Compound, Space group, System, lab value, Theory, Remark, Result
RbSnIO6, P6_322, 600 K, -, DFT-r2SCAN, -, median free path (heat carriers) 8.7 nm; median speed (heat carriers) 2.4 km/s; median lifetime (heat carriers) 4.2 ps
La2Ru2Ga3, P-1, "(001) surface, ending in half a plane of Ga over Ru", -, DFT-r2SCAN, -, surface energy 1.20 J/m2
Co2Pd, I4/mmm, -, -, DFT-r2SCAN, -, unscreened plasma energy of free electrons 6.25 eV; least unscreened plasma energy over polarisations 6.09 eV; plasmonic quality −ε1/ε2 at 633 nm 0.57; sunlight absorbed by an opaque piece 31 %; daylight through a 10 nm film 22 %; width of hyperbolic range 0.00 eV
NaPd3Ge2, Imma, -, -, DFT-r2SCAN, -, lattice constant a 7.294 Å; lattice constant b 9.994 Å; lattice constant c 5.809 Å
BaPtF6, R-3m, -, -, DFT-HSE06, -, calculated least direct gap 4.86 eV; calculated band gap with spin-orbit coupling 4.55 eV; calculated least direct gap with spin-orbit coupling 4.66 eV
CsCl-type RhZn(110) surface, -, 18.9 Å thick layer, -, PBEsol+DMFT, -, largest lasting moment of a d shell in the paramagnet 0.164 μB; largest instantaneous moment of a d shell 1.095 μB; mass enhancement of the quasiparticles 1.222
HfNb2Pd15Si3, Cmmm, "+1.6% uniaxial strain along [010], other dimensions held", -, DFT-HSE06, -, calculated band gap 0.00 eV
ZrO(SeO4), C2/c, -, -, DFT-r2SCAN, -, "electrons per atom (filled shells, Zr 4d) 1.7; band centre from the valence band top (filled shells, Zr 4d) -3.35 eV; electrons per atom (filled shells, Se 4p) 1.4; band centre from the valence band top (filled shells, Se 4p) -6.90 eV; electrons per atom (filled shells, O 2p) 4.9; band centre from the valence band top (filled shells, O 2p) -3.15 eV"
Ba3Ir2Si4, C2/m, -, -, DFT-r2SCAN, -, interband ε2 (0.5 eV) 58; interband ε2 (0.75 eV) 32; interband ε2 (1 eV) 22; interband ε2 (1.25 eV) 14; interband ε2 (1.5 eV) 12; interband ε2 (2 eV) 7.6
ZrPt6Cu5, Cmmm, -, -, DFT-r2SCAN, -, states at the Fermi level 0.36 per eV per atom
Ca2MgAg3, P-3m1, -, -, DFT-r2SCAN, -, permittivity at 633 nm (ε1) -15; permittivity at 633 nm (ε2) 5.3
In2Si2O7, Fd-3m, holes, -, HSE06+SOC, -, highest power factor over relaxation time (300 K) 30 ×10¹⁰ W/(m K² s); highest power factor over relaxation time (600 K) 41 ×10¹⁰ W/(m K² s); highest power factor over relaxation time (900 K) 42 ×10¹⁰ W/(m K² s)
In4PN2Sb, Pm, -, -, DFT-HSE06, -, calculated band gap 0.00 eV
α-GeSe, Pnma, -1.5% (001) biaxial strain, unstrained GeSe (Pnma): band gap 1.2 eV (optical), vdW-DF-cx, -, calculated band gap 0.75 eV
La4CNCl2, P2/m, -, -, DFT-r2SCAN, -, resistivity times mean free path along worst axis 197 ×10⁻¹⁶ Ω m²
Y4Bi2SbSe, P2/m, -, -, r2SCAN+rVV10, -, states at the Fermi level 0.26 per eV per atom
In6AlN7, R3m, -, -, PET-OMat-S (machine-learned potential), without LO-TO splitting, top optical phonon 713 cm-1
Mn(SO4)2, R3, -, -, DFT-HSE06, -, calculated band gap 1.82 eV
Cu4(NH3)(CN2)2, P6_3mc, -, -, DFT-r2SCAN, -, vibrational free energy (50 K) 138 meV/atom; vibrational free energy (100 K) 135 meV/atom; vibrational free energy (200 K) 124 meV/atom; vibrational free energy (298 K) 106 meV/atom; vibrational free energy (600 K) 22 meV/atom; vibrational free energy (1000 K) -136 meV/atom
CdZnTeSe, I2_12_12_1, -, -, r2SCAN+rVV10, -, "electrons per atom (filled shells, Cd 4d) 10; band centre from the valence band top (filled shells, Cd 4d) -8.27 eV; electrons per atom (filled shells, Zn 3d) 10; band centre from the valence band top (filled shells, Zn 3d) -6.65 eV; electrons per atom (filled shells, Te 5s) 1.9; band centre from the valence band top (filled shells, Te 5s) -10.90 eV"
Ba2Ag2In, Immm, -, -, DFT-r2SCAN, -, "density of states within about 0.2 eV of the Fermi level 0.649 states/eV per atom; Drude plasma energy (mean over directions) 3.387 eV; resistivity times mean free path, ρλ (mean over directions) 20.18 10⁻¹⁶ Ω m²"
Yb2CuGe6, C2/m, -, -, DFT-r2SCAN, -, field gradient Vzz (Cu) -2.05 ×10²¹ V/m²; field gradient's asymmetry (Cu) 0.19; quadrupole coupling size (Cu) 10.9 MHz; highest NQR line (Cu) 5.49 MHz
Tl2CaThTe4, P2/m, -, -, r2SCAN+rVV10, -, energy above hull 17 meV/atom; cohesive energy 4.07 eV/atom; density 6.90 g/cm³; formation energy with spin-orbit coupling -1.123 eV/atom
TaRhCuGa, F-43m, -, -, DFT-r2SCAN, -, states at Fermi level with spin-orbit coupling 0.05 per eV per atom